First-principles data

According to r2SCAN, alpha-spodumene (LiAlSi2O6) has a dE_g/dP of 52.8 meV/GPa, a computed dE_g/d ln V of -7.70 eV, a computed volume deformation potential of the minimum direct band gap of -8.17 eV and a bulk modulus −V(∂P/∂V) of 146 GPa. Experimentally, it has a bulk modulus of 145 GPa (resonant ultrasound spectroscopy).
At the r2SCAN+rVV10 level, MgTe (magnesium telluride) (I4/m) shows a dE_g/dP of 120 meV/GPa, a computed dE_g/d ln V of -3.15 eV, a computed volume deformation potential of the minimum direct band gap of -3.15 eV and a bulk modulus −V(∂P/∂V) of 26.1 GPa.
According to r2SCAN+rVV10, C3H4BrCdN3S (P21/c) has a dE_g/dP of -43.2 meV/GPa, a computed dE_g/d ln V of 0.59 eV, a computed volume deformation potential of the minimum direct band gap of 0.62 eV and a bulk modulus −V(∂P/∂V) of 13.5 GPa.
According to r2SCAN, ordered Mg0.25Zn0.75S (I-42m) has a dE_g/dP of 63.3 meV/GPa, a computed dE_g/d ln V of -4.65 eV, a computed volume deformation potential of the minimum direct band gap of -4.65 eV and a bulk modulus −V(∂P/∂V) of 73.4 GPa.
According to r2SCAN+U, Li2MnO2 (lithium manganese oxide) (P-3m1) has a dE_g/dP of 34.6 meV/GPa, a computed dE_g/d ln V of -3.99 eV, a computed volume deformation potential of the minimum direct band gap of -3.80 eV, a fractional change in magnetic moment per fractional change in volume of 0.07 and a bulk modulus −V(∂P/∂V) of 115 GPa.
At the r2SCAN+rVV10 level, C7H8N2O3S (P-1) shows a dE_g/dP of -68.9 meV/GPa, a computed dE_g/d ln V of 0.96 eV, a computed volume deformation potential of the minimum direct band gap of 0.75 eV and a bulk modulus −V(∂P/∂V) of 14.0 GPa.
According to r2SCAN, CaAcAl3O7 (calcium actinium aluminum oxide) (P21) has a dE_g/dP of 23.4 meV/GPa, a computed dE_g/d ln V of -2.70 eV, a computed volume deformation potential of the minimum direct band gap of -2.39 eV and a bulk modulus −V(∂P/∂V) of 116 GPa.
At the r2SCAN level, ordered Ga0.75Al0.25P (I-42m) shows a dE_g/dP of -19.1 meV/GPa, a computed dE_g/d ln V of 1.70 eV, a computed volume deformation potential of the minimum direct band gap of 1.89 eV and a bulk modulus −V(∂P/∂V) of 88.7 GPa.
At the r2SCAN+rVV10 level, TlZrPS5 (P-1) shows a dE_g/dP of -101 meV/GPa, a computed dE_g/d ln V of 1.73 eV, a computed volume deformation potential of the minimum direct band gap of 1.93 eV and a bulk modulus −V(∂P/∂V) of 17.2 GPa.
At the r2SCAN level, rocksalt lithium hydride shows a dE_g/dP of -17.4 meV/GPa, a computed dE_g/d ln V of 0.63 eV, a computed volume deformation potential of the minimum direct band gap of 0.63 eV and a bulk modulus −V(∂P/∂V) of 36.3 GPa. As measured, LiH (Fm-3m) has a bulk modulus of 31.3 GPa (single crystal, 298 K, natural Li isotopes, adiabatic).
At the r2SCAN+rVV10 level, K5AuO2Se (P4/mmm) shows a dE_g/dP of -27.0 meV/GPa, a computed dE_g/d ln V of 0.76 eV, a computed volume deformation potential of the minimum direct band gap of 0.59 eV and a bulk modulus −V(∂P/∂V) of 28.2 GPa.
According to r2SCAN+rVV10, C11H7ClN4O (P-1) has a dE_g/dP of -98.2 meV/GPa, a computed dE_g/d ln V of 1.31 eV, a computed volume deformation potential of the minimum direct band gap of 1.56 eV and a bulk modulus −V(∂P/∂V) of 13.4 GPa.
According to r2SCAN, ZnInGaO4 (indium gallium zinc oxide) (Cmcm) has a dE_g/dP of 31.8 meV/GPa, a computed dE_g/d ln V of -5.25 eV, a computed volume deformation potential of the minimum direct band gap of -5.37 eV and a bulk modulus −V(∂P/∂V) of 165 GPa.
According to r2SCAN+rVV10, TlScP2S6 (Fdd2) has a dE_g/dP of -141 meV/GPa, a computed dE_g/d ln V of 1.91 eV, a computed volume deformation potential of the minimum direct band gap of 2.04 eV and a bulk modulus −V(∂P/∂V) of 13.5 GPa.
According to r2SCAN+rVV10, AgAlP2Se6 (C2) has a dE_g/dP of -26.7 meV/GPa, a computed dE_g/d ln V of 0.69 eV, a computed volume deformation potential of the minimum direct band gap of -0.86 eV and a bulk modulus −V(∂P/∂V) of 25.7 GPa.
According to r2SCAN+rVV10, Sr2AuP (strontium gold phosphide) (Fm-3m) has a dE_g/dP of -14.4 meV/GPa, a computed dE_g/d ln V of 0.75 eV, a computed volume deformation potential of the minimum direct band gap of 0.74 eV and a bulk modulus −V(∂P/∂V) of 51.8 GPa.